First-principles data

Compound  Space group  Case  Theory  Remark  Highest zone-center phonon frequency [cm-1]  experiment
HfIr3  Pm-3m  -1.2% biaxial strain in the (001) plane  PET-OMAD-S (machine-learned potential)  without LO-TO splitting  184  -
hexagonal LiYGe  P6₃mc  -  DFT-PBEsol  without LO-TO splitting  463  -
hexagonal tungsten carbide  -  under biaxial strain of +0.75% in the (101̄0) plane  DFT-PBEsol  without LO-TO splitting  613  -
AlB2-type zirconium diboride  P6/mmm  under biaxial strain of -0.8% in the (112̄0) plane  DFT-PBE  without LO-TO splitting  783  -
PbSb2O6  P-31m  at 12 GPa  DFT-PBEsol  without LO-TO splitting  687  -
silicon-I  -  -  DFT (LDA)  without LO-TO splitting  519  highest zone-centre phonon 15.56 THz (diamond, Raman spectroscopy)
ZnPt  P-6m2  -  DFT-PBEsol  without LO-TO splitting  238  -
fluorite-type strontium chloride  -  P = 4.5 GPa  DFT-PBEsol  without LO-TO splitting  212  -
AlB2-type TiB2  P6/mmm  -  PET-OMat-S (machine-learned potential)  without LO-TO splitting  884  -
CsCl-type SiRu  Pm3̄m  -  PET-OMAD-S (machine-learned potential)  without LO-TO splitting  241  -
trigonal Mg₂CaSb₂  P3̄m1  P = 2 GPa  DFT-PBEsol  without LO-TO splitting  254  -
trigonal AlIn₂P₃  P3̄m1  -  DFT-PBEsol  without LO-TO splitting  274  -
tetragonal HfTiCP  P4/mmm  -  DFT-PBEsol  without LO-TO splitting  533  -
rhombohedral sodium yttrium sulfide  R3̄m  -  DFT (LDA)  without LO-TO splitting  278  highest zone-centre phonon 279 cm⁻¹ (powder, Raman)
monoclinic zirconia  -  -  DFT-PBEsol  without LO-TO splitting  738  highest zone-centre phonon 757 cm⁻¹ (monoclinic, highest Raman-active mode, Raman spectroscopy)
Zr2TaHfN4  P-6m2  -  DFT-r2SCAN  without LO-TO splitting  654  -
tetragonal InSc₂N₃  I4/mmm  -  DFT-PBEsol  without LO-TO splitting  571  -
cubic In₄Pd₄Eu₃  I4̄3m  -  MACE-MPA-0 (machine-learned potential)  without LO-TO splitting  222  -
triclinic Na₂N₂O₅  P1  -  DFT-r2SCAN  without LO-TO splitting  1396  -
tetragonal AlCuAgTi  P4mm  -  SevenNet-0 (machine-learned potential)  doubtful: it relaxed to a cell whose proportions differ from the given one's by over 8%; without LO-TO splitting  332  -
tetragonal Cu₂KAsS₄  I4̄2m  -  DFT-r2SCAN  without LO-TO splitting  389  -
rhombohedral NaPCO  R3m  -  DFT-PBEsol  without LO-TO splitting  1824  -
monoclinic KCN₂H  Cm  -  DFT-r2SCAN  without LO-TO splitting  3335  -
trigonal In₃P₂As  P3m1  -  PET-OMAD-S (machine-learned potential)  without LO-TO splitting  320  -